Calculated properties

1. monoclinic CsIn2SbO6 [C2/m, no. 12]: r²SCAN calculated VBM–CBM gap 3.1 eV
2. rhombohedral ordered PbGe0.5Si0.5O3 [R-3, no. 148]: r2SCAN+rVV10 formation energy per atom -2.0 eV per atom
3. Sc2Ni2In [Cmmm]: r²SCAN density 6.16 g cm⁻³, signed distance to the hull of all other phases (positive above) 6 meV per atom, cohesive energy Ec 4.49 eV per atom, total DOS at the Fermi energy 0.58 per eV per atom
4. CrB-type CaSi [Cmcm, no. 63]: RPBE density of electronic states g(E) within roughly 0.2 eV on either side of the Fermi level 0.443 states/eV per atom, average Fermi velocity 3.814 10⁵ m/s
5. cristobalite-type BAsO4: r²SCAN mean atomic volume 11 A^3/atom [expt.: volume = 11.26 Å³/atom (diffraction)]
6. NaLi2N [R-3m]: r²SCAN density 1.80 g cm⁻³, signed distance to the hull of all other phases (positive above) 152 meV per atom, cohesive energy Ec 2.42 eV per atom
7. LaNi2Si5 [P4mm]: r²SCAN magnetization M 0.0 μB per atom
8. orthorhombic RbHClF [Ima2, no. 46]: r²SCAN static εr 6
9. cubic perovskite CsHgF3 [Pm-3m]: GGA-PBEsol lowest zone-center optical phonon frequency (negative if imaginary) 57.65 cm-1
10. rhombohedral TlBiS2 [R-3m, no. 166]: r2SCAN, averaged at 300 K average hole effective mass 0.29 m_0
11. TlFeO2 [R32]: r2SCAN linear response, mean field mean-field Néel temperature T_N from linear-response theory 1519 K
12. NbRuRhAl [P4mm]: GGA-PBEsol density of electronic states g(E) within roughly 0.2 eV on either side of the Fermi level 0.635 states/eV per atom, average Fermi velocity 4.152 10⁵ m/s, Hill-averaged shear modulus GH 92.87 GPa, aggregate Young's modulus Y (VRH) 245.3 GPa, C11 336.5 GPa, C12 151.9 GPa
13. HfTiN2 [P-6m2], on the lattice of HfZrN2: GGA-PBEsol (remark: doubtful) average Fermi velocity 3.686 10⁵ m/s
14. trigonal Pb2MgF6 [P-3, no. 147]: r2SCAN+rVV10 formation energy per atom -3.0 eV per atom
15. trigonal Li2F [P-3m1, no. 164]: SevenNet-0 (machine-learned potential) mean atomic volume 13 A^3/atom
16. K3BrO [Pm-3m]: GW (G₀W₀@PBE) calculated VBM–CBM gap 2.1 eV
17. Li7NiN2 [R-3m]: r²SCAN density 1.59 g cm⁻³, signed distance to the hull of all other phases (positive above) 38 meV per atom, cohesive energy Ec 2.85 eV per atom, total DOS at the Fermi energy 0.16 per eV per atom
18. rhombohedral GaBr3 [R-3c, no. 167]: GGA-PBEsol lowest zone-center optical phonon frequency (negative if imaginary) 33.81 cm-1
19. Mg3Zn5B [P-62m], wavelength: 633, thickness: 10: PBEsol, from the optical spectrum ħω_p (Drude) 6.08 eV
20. tetragonal TiCoCuAl [P4mm, no. 99]: r²SCAN mean atomic volume 13 A^3/atom
21. cotunnite-type SrH2 [Pnma, no. 62], -1.2% biaxial strain in the (001) plane: WC harmonic average of the effective mass of holes over crystal directions 2.286 m_0, strain-induced change in total energy 1.021 meV per atom, average in-plane stress (tensile positive) -0.972 GPa
22. Na2SnBi [P4/mmm], wavelength: 633, thickness: 10: PBEsol, from the optical spectrum ħω_p (Drude) 7.22 eV
23. trigonal ordered GaSe0.5S0.5 [P3m1, no. 156], two-dimensional crystal, 2 layers: PET-MAD-S 1.6+D3(BJ) (machine-learned potential) cleavage energy 0.3 J/m2
24. trigonal ordered Sn0.25Si0.75O2 [P3, no. 143], -1.5% biaxial strain in the (0001) plane: HSE06@PBE calculated minimum direct band gap 5.386 eV
25. tetragonal LaAlGe [P4/nmm, no. 129]: r²SCAN mean atomic volume 23 A^3/atom [expt.: LaAlGe (I41md): volume = 23.23 Å³/atom (diffraction)]
26. Mn3VO4 [Pm-3m]: r2SCAN+U magnetization M 0.0 μB per atom
27. tetragonal Sr3V2H2O5 [I4/mmm, no. 139]: r²SCAN density 4.64 g cm⁻³, signed distance to the hull of all other phases (positive above) 75 meV per atom, cohesive energy Ec 5.14 eV per atom, total DOS at the Fermi energy 0.17 per eV per atom
28. alpha-HgS: r²SCAN density 7.62 g cm⁻³, cohesive energy Ec 1.95 eV per atom [expt.: density = 8.17 g/cm³ (α (red)); HgS (phase not stated): cohesive energy = 398.3 kJ/mol, or 2.064 eV per atom (298 K)]
29. Ca2PI [R-3m], -1.6% biaxial strain in the (11-20) plane: GGA-PBEsol lowest zone-center optical phonon frequency (negative if imaginary) 74.60 cm-1, directionally averaged lattice thermal conductivity κL at 300 K 2.838 W/m·K, lattice contribution to the thermal conductivity normal to the c axis at 300 K 3.233 W/m·K, c-axis κ_lat at 300 K 2.049 W/m·K, average lattice thermal conductivity of the isotopically pure crystal at 300 K 2.849 W/m·K
30. body-centered tetragonal In: GGA-PBEsol ρab (phonon-limited, 300 K) 7.559 μΩ cm, c-axis resistivity due to electron-phonon scattering at 300 K 8.080 μΩ cm, λ 0.926, mean free path of electrons at 300 K 9.432 nm [expt.: resistivity = 8.3 μΩ cm (tetragonal, single crystal, in the basal plane, 298 K), resistivity = 8 μΩ cm (tetragonal, single crystal, along c, 298 K), electron–phonon coupling constant = 0.81]
31. stishovite (SiO2), at 8 GPa: GGA-PBEsol harmonic average of the effective mass of holes over crystal directions 1.197 m_0, Hill-averaged shear modulus GH 220.1 GPa, aggregate Young's modulus Y (VRH) 540.6 GPa, C11 465.2 GPa, C12 253.5 GPa [expt.: SiO2 (P42/mnm) at ambient pressure: C12 = 199 GPa (single crystal, Brillouin scattering); SiO2 (stishovite (rutile structure), P42/mnm) at ambient pressure: shear modulus = 220 GPa (298 K, isotropic average), C11 = 453 GPa (298 K); SiO2 (stishovite, P42/mnm): Young's modulus = 536.16 GPa (298 K, isotropic aggregate average from single-crystal elastic constants)]
32. Sc2BSi2 [I4/mmm]: PET-OMAD-S (machine-learned potential) lowest zone-center optical phonon frequency (negative if imaginary) -54.25 cm-1